Sr3Au2Al4 (No. 12) by DFT (r2SCAN) => Im ε_inter at ħω = 3 eV 8.1, Im ε_inter at ħω = 5 eV 4.2
ZnTe (F-43m), (100) surface, ending in half a plane of Zn over Te by r²SCAN+rVV10 => surface energy σ 0.57 J m-2; vs experiment: ZnTe (F-43m): surface energy 0.56 J/m² ((110) face, fracture energy, fracture experiments)
ScInN2 (No. 160) by DFT (r2SCAN) (remark: doubtful) => static ε_r 12.2
La2YbSe4 (I-42d) by r²SCAN+rVV10 => 5d orbital population per La atom (occupied states) 1.8, 4f orbital population per La atom (occupied states) 0.2, La 4f-band center vs. VBM (occupied states) -2.94 eV, 5d orbital population per Yb atom (occupied states) 1.5, 4f orbital population per Yb atom (occupied states) 13.8, Yb 4f-band center vs. VBM (occupied states) -0.07 eV
Li4MnSbO6 (C2) by r²SCAN+U => electron effective mass 9.20 m_0
Ba3CaSi2 (No. 72), (110)-oriented surface, terminated by a half layer of Ba over Ba, from the bulk band edges by hybrid DFT (HSE06) => surface electron affinity χ 1.70 eV
Mg2In8Bi (P4/mmm) by DFT (r2SCAN) => real part ε_1 of the complex permittivity for 633 nm light -37, ε″(633 nm) 21
Mg3Ga6Al (No. 71) by DFT (r2SCAN) => average QTAIM atomic volume of Mg 7.0 Å3, average QTAIM atomic volume of Ga 24.5 Å3, average QTAIM atomic volume of Al 16.8 Å3
VGaO2 (No. 166) by WC (remark: doubtful: it includes the strain energy of another functional's geometry) => E_f -1.80 eV atom⁻¹
SrPbZn2O2S2 (P3m1), sheet, 1 layer by rev-vdW-DF2 (remark: doubtful) => VBM depth below vacuum 7.03 eV
tetragonal Na3PS4 (P-421c) by DFT (r2SCAN) => slope of E_g versus pressure -51.9 meV/GPa, calculated dE_g/d ln V 1.38 eV, calculated volume deformation potential of the minimum direct band gap 1.38 eV, bulk modulus of elasticity 26.7 GPa
Sr2GeS3 (C2/c) by DFT (PBEsol) => E_f -1.53 eV atom⁻¹
KSrInBr6 (P-31c) by r²SCAN+rVV10 => average Bader charge of K 0.86 e, average Bader charge of Sr 1.60 e, average Bader charge of In 1.55 e, average Bader charge of Br -0.67 e
C16H19IO3S (No. 2) by hybrid DFT (HSE06) => calculated band gap E_g 3.99 eV
ZnAs2O4 (P42/mbc) by DFT (r2SCAN) (remark: without LO-TO splitting) => ω_max(Γ) 815 cm^-1; vs experiment: ZnAs2O4 (monoclinic leiteite, P21/c): highest zone-centre phonon 807 cm⁻¹ (single crystal, polarised Raman microscopy)
trilithium tantalate (No. 12), ε_biax = -1% in the (001) plane by DFT (PBEsol) => lowest zone-centre optic mode frequency (negative when imaginary) 111.5 cm^-1, ε_∞ (isotropic average) 4.041, direction-averaged n(0) 2.010
Pm-3m SrTiO3(110) on top of Pm-3m Ca3SnO(110) by r²SCAN+rVV10 => work of separation per unit area 1.13 J m-2, smallest cross-interface atomic separation 2.28 angstrom, potential step due to the interface dipole 1.50 eV
EuThAs2 (No. 166) by r²SCAN+rVV10 => NN Th–As separation 2.99 angstrom, NN Eu–As separation 3.07 angstrom
Ac3Si6N11 (No. 113), boron incorporated on the silicon sublattice (B_{Si}) by r²SCAN, against HSE06's band edges => defect donor level below the conduction band edge 3.35 eV, depth of the defect's deepest level from the nearer band edge 1.03 eV, ionisation energy E_A of the boron acceptor measured from the valence-band edge 1.03 eV
AgHg2AlS4 (No. 121), mercury vacancy defect (v_{Hg}), under the most favorable growth conditions for the defect by r²SCAN with HSE06 band edges (remark: further charges may be stable) => ΔH_f (E_F = E_VBM + E_g/2) 1.60 eV
Cs2HfS3 (No. 63), calculated at 300 K by r²SCAN+rVV10 => intragrain lattice thermal conductivity along a for a grain size of 100 nm 0.37 W/m·K, b-axis lattice thermal conductivity of a single 100 nm grain 0.48 W/m·K, κ_L along c in a single 100 nm grain 1.1 W/m·K
MgZrTeO6 (No. 163), calculated at 300 K by DFT (r2SCAN) => lattice contribution to the thermal conductivity parallel to a 4.9 W/m·K, κ_ph ∥ b 4.9 W/m·K, c-axis phonon thermal conductivity k_ph 3.0 W/m·K
hexagonal gallium mononitride, under uniaxial strain of +2.4% in the [1-100] direction, other dimensions fixed by B3LYP => calculated minimum direct band gap 3.338 eV; vs experiment: unstrained GaN (2H, P63mc): band gap 3.39 eV (300 K)
barium iodate (No. 15) by r²SCAN+rVV10 => net magnetic moment μ 0.00 μB per atom
β-Al0.75In0.25GaO3/β-(Al0.125Ga0.875)2O3 heterojunction grown on β-Ga2O3(001) by a dielectric-dependent hybrid + spin-orbit coupling => conduction band discontinuity ΔE_c (positive if higher in β-(Al0.125Ga0.875)2O3) -0.255 eV, calculated E_g(β-Al0.75In0.25GaO3) 5.496 eV, calculated E_g(β-(Al0.125Ga0.875)2O3) 5.231 eV
Pm-3m FeCo(110) on top of Fm-3m Li2Te(111) by r²SCAN+rVV10 (remark: this method failed a lab check: work of separation) => work of separation per unit area 0.94 J m-2
C10H18O4S2 (No. 14) by r²SCAN + spin-orbit coupling => spin-splitting energy ΔE (VB) 0.00 meV, valence-band spin-splitting coefficient α 0.00 eV Å, conduction-band spin splitting Δ_c 0.00 meV, k-linear conduction-band spin-splitting coefficient 0.00 eV Å
NbCuSi2 (No. 129) by DFT (r2SCAN) => ħω_p (intraband, unscreened) 2.23 eV, unscreened plasma energy (minimum over polarisation directions) 2.11 eV, lowest plasmon energy 20.38 eV, fraction of incident sunlight absorbed by an opaque specimen 48 %, daylight transmittance of a 10 nm film 16 %, hyperbolic bandwidth 0.00 eV
Tl2InSbCl6 (No. 146) by DFT (r2SCAN) => r2SCAN-calculated gap in the absence of spin-orbit effects 2.40 eV
Pd2SbTe2 (No. 194) by r²SCAN+rVV10 => NN Pd–Te separation 2.70 angstrom, NN Pd–Sb separation 2.75 angstrom
NiPO4 (C2) by r²SCAN+U => density of electronic states at ε_F 0.11 per eV per atom
CuTi4Se8 (No. 216) by DFT (r2SCAN) => local magnetic moment on Ti 0.16 Bohr magnetons